Formula; Symmetry; System; Method; SCPH static-limit frequency of the lowest superlattice phonon at 300 K with a potential corrected to the PBEsol level [cm⁻¹]; Static frequency of the softest cell-doubling phonon at 300 K (SCPH, PBEsol-corrected potential) [cm⁻¹]; Lowest static ω_opt(Γ) (SCPH, 300 K, PBEsol-corrected potential) [cm⁻¹]; Anharmonicity score σ^A at T = 300 K from SCPH using an ML potential corrected to PBEsol; V(300 K) from SCPH with a PBEsol-corrected MLIP [Å3/atom]; F_vib(300 K) from SCPH with a PBEsol-corrected MLIP [meV per atom]; experiment
OSeTh; P4/nmm, #129; temperature: 300; self-consistent phonons (a learned potential corrected by PBEsol, on DFT's structure as the potential relaxed it when warm); 46; 46; 89; 0.20; 18.78; -8.2; volume 18.88 Å³/atom (100 K, diffraction)